Computed values

Compound & Symmetry & System & lab value & Method & Remark & Result \\
\hline
Ag2Al5Y & Immm & - & - & DFT-r2SCAN & - & shortest Ag–Al distance 2.54 angstrom; shortest Y–Ag distance 3.13 angstrom \\
AlNi6Si & P4/mmm & - & - & DFT (LDA) & - & total magnetic moment per atom 0.00 μ_B/atom \\
AuLa4SSe2 & P2/m & - & - & r²SCAN+rVV10 & - & abs. cross section per particle volume (small sphere in water, 400–700 nm) 26 μm²/μm³; abs. cross section per particle volume (small sphere in water, 700–1350 nm) 10 μm²/μm³ \\
IrPS & P2_13 & - & - & DFT-r2SCAN & signs depend on the cell's orientation & e14 component of the piezoelectric stress tensor 0.09 C/m² \\
Ag2CdSiSe3S & Cm & - & - & r²SCAN+rVV10 & - & energy above hull (E_hull) 43 meV per atom; E_coh per atom 3.40 eV per atom; theoretical density 5.33 g cm⁻³ \\
AgBi5S8 & F-43m & - & - & r²SCAN+rVV10 & - & formation energy per atom -0.35 eV per atom \\
CoB & Pnma & at 300 K & - & DFT-r2SCAN & - & cubic-to-harmonic force ratio in percent at classical thermal displacements 14; 100 × τ_4ph⁻¹/τ_total⁻¹ for heat-carrying modes 6; Wigner coherence term as a percentage of total κL 0.00 \\
B2 RuV & - & -1% biaxial strain in the (111) plane & unstrained RuV (Pm-3m): volume = 13.37 Å³/atom (diffraction) & PET-OMAD-S (machine-learned potential) & - & volume 13.0 Å³ per atom \\